Simulation summary

Task: estimate the r2SCAN + SOC result for electron carriers in KAuCl4 in P21/c.
Answer: Seebeck coefficient at 300 K (doping 1e+18 per cm³) -541 μV/K, Seebeck coefficient at 300 K (doping 1e+19 per cm³) -348 μV/K and Seebeck coefficient at 300 K (doping 1e+20 per cm³) -185 μV/K

Q: What does r2SCAN with HSE06 band edges give for an O-on-I antisite defect (OI) in orthorhombic Ra$_2$B$_5$O$_9$I in Pnn2 (position 2a, x/a = 0, y/b = 0, z/c = 0.64)?
A: The zero phonon line (electron capture at charge 0) is 3.95 eV, the relaxation energy (electron capture at charge 0) is 0.95 eV, the mean phonon energy (electron capture at charge 0) is 39 meV, the classical barrier to nonradiative capture (electron capture at charge 0) is 2.36 eV, the emission peak if radiative (electron capture at charge 0) is 2.99 eV and the emission width at 300 K (electron capture at charge 0) is 0.57 eV.

Q: What does r2SCAN give for Ag4TeSe in Amm2?
A: The field gradient Vzz (Ag) is 3.97 ×10²¹ V/m², the field gradient's asymmetry (Ag) is 0.20, the field gradient Vzz (Te) is -6.45 ×10²¹ V/m², the field gradient's asymmetry (Te) is 0.23, the field gradient Vzz (Se) is 7.41 ×10²¹ V/m² and the field gradient's asymmetry (Se) is 1.

Q: What does r2SCAN+rVV10 give for an orthorhombic SiSe$_2$(110) slab (Se-terminated, with Se and 2 Si beneath, from the bulk band edges)?
A: The surface electron affinity is 3.8 eV.

Q: What does r2SCAN + SOC give for tetragonal AgAlSiTe$_4$ in I$\bar{4}$?
A: The undoped conductivity over relaxation time (600 K) is 3.6e-05 ×10¹⁸ per Ω m s and the undoped conductivity over relaxation time (900 K) is 0.0034 ×10¹⁸ per Ω m s.

Q: What does PET-MAD-S 1.6 (machine-learned potential) give for MgSiF6 in Fm-3m?
A: The lowest optical phonon at the zone centre (negative if imaginary) is -84.39 cm⁻¹.

Task: estimate the PBEsol on HSE06 bands + SOC result for rhombohedral ZnAlPS in R3m (remark: doubtful).
Answer: electron mobility at 300 K (mean over directions) 199.6 cm²/(V s), electron mobility at 300 K (in the basal plane) 202.8 cm²/(V s), electron mobility at 300 K (along c) 193.2 cm²/(V s), electron mobility at 300 K (in the strained plane, on average) 198.0 cm²/(V s), electron mobility at 300 K (normal to the strained plane) 202.8 cm²/(V s) and hole mobility at 300 K (mean over directions) 67.19 cm²/(V s)

Task: estimate the HSE06 + SOC result for the In$_{0.25}$Al$_{0.75}$As$_{0.625}$Sb$_{0.375}$/AlAsSb (Sb content 75%) heterojunction, strained to AlAs$_{0.25}$Sb$_{0.75}$ (110).
Answer: electron barrier from the first layer into the second 0.265 eV, hole barrier from the first layer into the second -0.034 eV, calculated first layer's gap 1.247 eV and calculated second layer's gap 1.478 eV

Task: estimate the rev-vdW-DF2 result for monoclinic Hf$_3$Se$_4$Te$_2$ in C2/m (at 0.5 GPa).
Answer: calculated band gap 0.0 eV

Q: What does r2SCAN+rVV10 give for triclinic NaTc$_{12}$Br$_{25}$ in P$\bar{1}$?
A: The shear modulus is 7.5 GPa, the Young's modulus is 19.3 GPa, the Poisson ratio is 0.29, the density is 4.92 g/cm³, the hydrostatic bulk modulus is 15.2 GPa and the universal anisotropy index is 2.1.

Task: estimate the r2SCAN result for orthorhombic VNi$_2$ in Cmcm.
Answer: volume 11 Å³ per atom
Measurements on VNi2 (Immm) find a volume of 11.57 Å³/atom (diffraction).

Q: What does HSE06 give for the (010) surface of KSbS2 in C2/c (ending in K over Sb, from the bulk band edges)?
A: The surface electron affinity is 2.2 eV.

Q: What does r2SCAN give for an orthorhombic Ag$_2$HgGeSeS$_3$(110) slab in Pmn2$_1$?
A: The surface energy is 0.2 J/m².

Task: estimate the r2SCAN+rVV10 shifted to the HSE06 gap result for monoclinic TlPdCl$_6$ in C2/m.
Answer: refractive index at long wavelengths 2.62, electronic permittivity 6.87, refractive index at 589 nm 3.57, birefringence at long wavelengths 0.585, birefringence at 589 nm 2.239 and onset of direct absorption at 1 per μm 1.21 eV

Task: estimate the r2SCAN result for hexagonal CuTiSn in P6$_3$mc.
Answer: lowest optical phonon at the zone centre (negative if imaginary) 83.02 cm⁻¹

Task: estimate the HSE06 result for a C–Zr defect pair (CO–ZrSi) in low quartz (SiO$_2$) (remark: C_O–Zr_Si(-2) has rearranged away from the named sites).
Answer: binding energy (positive if they attract) (C_O(-2) + Zr_Si(0) → C_O–Zr_Si(-2)) 1.25 eV

Q: What does PBEsol give for Rb2AsCl5 in I4mm?
A: The elastic constant C33 is 19.55 GPa, the elastic constant C44 is 7.83 GPa, the Poisson's ratio (Hill average) is 0.257, the longitudinal speed of sound in a polycrystal is 2.704 km/s, the transverse speed of sound in a polycrystal is 1.545 km/s and the elastic Debye temperature is 163.5 K.

Task: estimate the r2SCAN result for LaTi2Rh2 in I4/mmm.
Answer: unscreened plasma energy of free electrons 3.28 eV, least unscreened plasma energy over polarisations 2.56 eV, lowest plasmon 11.07 eV, sunlight absorbed by an opaque piece 45 %, daylight through a 10 nm film 24 % and width of hyperbolic range 0.00 eV

Task: estimate the r2SCAN result for a hexagonal Ca$_6$FeN$_5$(10$\bar{1}$2) slab in P6$_3$/mcm (Ca-terminated, with N, Ca, N, Ca and Fe beneath, from the bulk band edges).
Answer: surface electron affinity 1.5 eV

Q: What does r2SCAN give for TeO3 in Pnma (at 300 K)?
A: The lattice thermal conductivity (a) is 42 W/(m K), the lattice thermal conductivity (b) is 41 W/(m K) and the lattice thermal conductivity (c) is 40 W/(m K).

Q: What does MACE-MPA-0 (machine-learned potential) give for rhombohedral Pt$_5$Rh$_3$ in R$\bar{3}$m (remark: without LO-TO splitting)?
A: The highest zone-center phonon is 210 cm⁻¹.

Q: What does r2SCAN+U give for triclinic Sc$_2$V$_3$O$_8$ in P$\bar{1}$?
A: The electron mass (at 4° from c) is 10 m_e, the electron mass (at 43° from a) is 28 m_e and the electron mass (at 38° from the normal to the bc plane) is 46 m_e.

Q: What does HSE06 give for monoclinic Ba$_3$Sr$_9$Bi$_4$I$_4$Br$_8$ in C2?
A: The calculated least direct gap is 2.12 eV, the calculated band gap with spin-orbit coupling is 1.76 eV, the density is 4.37 g/cm³ and the energy above competing phases is 30 meV/atom.

Task: estimate the r2SCAN result for orthorhombic ScGaY$_2$N$_4$ in Cmmm.
Answer: density 5.607 g/cm³, mean distance to the nearest neighbour 2.226 Å, lattice constant a 6.535 Å, lattice constant b 9.635 Å, lattice constant c 3.279 Å and mean distance from the Y site to its 6 nearest neighbours 2.355 Å